Calculated properties

Task: estimate the r²SCAN result for EuReH9 (space group Cmcm).
Answer: E_hull 0.0 meV atom⁻¹, cohesive energy (E_coh) 3.10 eV/atom, calculated density 5.98 g/cc and heat of formation with spin-orbit effects included -0.291 eV/atom

Task: estimate the r²SCAN result for Mg2Cu3Al2 (space group R-3m).
Answer: Drude plasma energy ħΩ_p 7.41 eV, square root of the mean-square Fermi velocity 11.5 ×10⁵ m/s, ρ_0 × λ 10.4 ×10⁻¹⁶ Ω m², minimum plasma frequency 6.34 eV, largest principal plasma frequency 7.89 eV and electrical resistivity times electron mean free path (ρ·λ) for transport along the best axis 9.21 ×10⁻¹⁶ Ω m²

Q: What does r²SCAN give for ordered In0.5Ga0.5S0.25Te0.75 (space group R3m)?
A: The unit cell dimension a is 4.195 Å and the cell parameter along the c axis is 41.17 Å.

In experiments on O9V5 (P-1), the formation enthalpy is -3393 kJ/mol (powder, 298.15 K, combustion calorimetry).
Task: estimate the vdW-DF2 result for Magnéli phase O9V5 (space group P-1).
Answer: formation energy per atom -2.68 eV/atom

Q: What does r²SCAN give for the (110) surface of VB4 (space group Immm)?
A: The surface energy is 2.60 J/m².

Task: estimate the r²SCAN result for zinc indium fluoride (ZnInF3) (space group Pm-3m).
Answer: formation energy per atom -2.24 eV/atom

Task: estimate the r2SCAN with spin–orbit coupling result for mobile holes (h⁺) in mercury vanadium oxide (HgVO3) (space group P-1).
Answer: peak τ-scaled power factor σS²/τ at 300 K 10 ×10¹⁰ W/(m K² s), peak τ-scaled power factor σS²/τ at 600 K 18 ×10¹⁰ W/(m K² s) and peak τ-scaled power factor σS²/τ at 900 K 24 ×10¹⁰ W/(m K² s)

Q: What does HSE06 give for AgMoO6Sb (space group P-31c)?
A: The calculated band gap E_g is 1.35 eV.

Q: What does r²SCAN give for CeZnSbN (space group P4/nmm)?
A: The per-atom electron population of the occupied Sb(5s) states is 1.7, the occupied Sb 5s band centre relative to the VBM is -9.61 eV, the per-atom electron population of the occupied Sb(5p) states is 4.2, the occupied Sb 5p band centre relative to the VBM is -2.87 eV, the per-atom electron population of the occupied N(2p) states is 3.7 and the occupied N 2p band centre relative to the VBM is -2.99 eV.

Task: estimate the PET-OMat-S (machine-learned potential) result for Cu2HgSnSTe3 (space group Cm) (at 4.5 GPa).
Answer: wavenumber of the lowest-lying optical phonon at the Brillouin zone centre (negative if imaginary) 36.41 1/cm

Task: estimate the r2SCAN+rVV10 result for ordered Cs0.6Rb0.4I (space group C2/m).
Answer: average volume per atom 53.2 Å³ per atom

Q: What does r2SCAN and r2SCAN+rVV10 give for ordered Mg0.75Zn0.25Te (space group P-43m) (remark: signs depend on the cell's orientation)?
A: The r41 is -1.87 pm/V.

Task: estimate the r²SCAN result for hexagonal AlPdY.
Answer: intrinsic resistivity at 300 K 34.0 μΩ-cm

Q: What does r²SCAN give for a neutral As vacancy (site 2 of 2) in Sc8GeAs5 (space group I-4) (28-atom cell)?
A: The density of states within about 0.4 eV of the Fermi energy is 0.942 states/eV per atom.

Task: estimate the r²SCAN result for Ba3N2OZn (space group P4/mmm).
Answer: Ba RMS displacement per axis at 298 K 0.102 Å, Zn RMS displacement per axis at 298 K 0.100 Å, O RMS displacement per axis at 298 K 0.148 Å and N RMS displacement per axis at 298 K 0.118 Å

Task: estimate the r2SCAN+rVV10 result for Cu2MnSiTe4 (space group I-42m).
Answer: max. atomic-sphere spin moment m_s 4.34 Bohr magnetons

Task: estimate the r²SCAN result for MnGaSn (space group I4/mmm).
Answer: average volume per atom 18.9 Å³ per atom

Q: What does r²SCAN give for lanthanum tin chloride (La5Sn3Cl) (space group P63/mcm)?
A: The single-crystal elastic constant C11 is 114 GPa, the single-crystal elastic constant C12 is 38.9 GPa, the single-crystal elastic constant C13 is 34.0 GPa, the single-crystal elastic constant C33 is 72.2 GPa and the single-crystal elastic constant C44 is 33.1 GPa.

Q: What does r²SCAN give for the (211) surface of LiBC (space group I41md)?
A: The surface energy is 1.04 J/m².

Task: estimate the HSE06 result for electron carriers in Ge3O25P6Si2 (space group P-31c).
Answer: thermoelectric power (TEP) at 300 K with doping of 1e+18 per cubic centimetre -431 uV/K, thermoelectric power (TEP) at 300 K with doping of 1e+19 per cubic centimetre -238 uV/K, thermoelectric power (TEP) at 300 K with doping of 1e+20 per cubic centimetre -91 uV/K and thermoelectric power (TEP) at 300 K with doping of 1e+21 per cubic centimetre -16 uV/K

Task: estimate the r²SCAN result for a (100) slab of intermetallic Y6MgIn5 (space group Cmmm) (terminated by Y6MgIn5 over Y6MgIn5).
Answer: surface energy 0.99 J/m²

Q: What does HSE06 give for a (010) slab of cesium lutetium cadmium telluride (CsLuCdTe3) (space group Cmcm) (terminated by a half layer of Cs over 2 Te, from the bulk band edges)?
A: The surface EA is 0.72 eV.

Task: estimate the r²SCAN result for gold tin antimonide (Au2SnSb) (space group R-3m) (biaxial ε_∥ = +1.5%, (11-20) plane).
Answer: wavenumber of the lowest-lying optical phonon at the Brillouin zone centre (negative if imaginary) 69.49 1/cm

Q: What does r2SCAN+rVV10 give for K3YbAt6 (space group C2)?
A: The μ_Yb is 0.60 Bohr magnetons.